Computed values

formula, symmetry, system, observed, functional, result
Rh2Cu5, P-1, "neutral vacancy on the Rh sublattice, 28-atom supercell, Cu-rich conditions", -, PBEsol, E_f 1.28 eV
monoclinic calcium gallate, -, -, volume 13.29 Å³/atom (diffraction), r²SCAN, volume 13.0 Å³/atom
TlICl, I4/mmm, -, -, r2SCAN+rVV10, m*_DOS (electrons) 1.1 m_e; Nc at 300 K 3e+19 cm^-3; energy separation between the two lowest conduction bands 2.21 eV; effective hole mass 1.8 m_e; DOS effective mass m*_DOS (holes) 6.3 m_e; 300 K effective density of valence-band states NV 3.9e+20 cm^-3
TbAl2Ge2, P-3m1, -, -, r²SCAN, bulk elastic modulus 80 GPa
LaFe4Sb12, Im-3, -, a = 9.139 Å (filled skutterudite), optB86b-vdW, unit-cell parameter a 9.133 Å
Y3Rh8Zn, R3m, -, -, r²SCAN, unscreened free-carrier plasma energy ħω_p 3.42 eV; minimum Drude plasma frequency over polarization directions 3.17 eV; lowest plasmon energy 10.22 eV; plasmonic FOM (−Re ε/Im ε) at 633 nm 0.40; solar absorptance of an opaque sample 33 %; fraction of daylight transmitted by a 10-nm-thick film 18 %
La2Zn3Ga5, P-4m2, -, -, r²SCAN, 5d-projected local density of states at the Fermi level per eV per lanthanum atom 0.44; 4f-projected local density of states at the Fermi level per eV per lanthanum atom 0.11; 3d-projected local density of states at the Fermi level per eV per zinc atom 0.010; 4s-projected local density of states at the Fermi level per eV per gallium atom 0.048; 4p-projected local density of states at the Fermi level per eV per gallium atom 0.19
Hf3In5, Cmmm, -, -, r²SCAN, lightness in the CIE L*a*b* color space 79; CIELAB a* -1; CIE 1976 b* coordinate -1; CIELAB chroma C* 1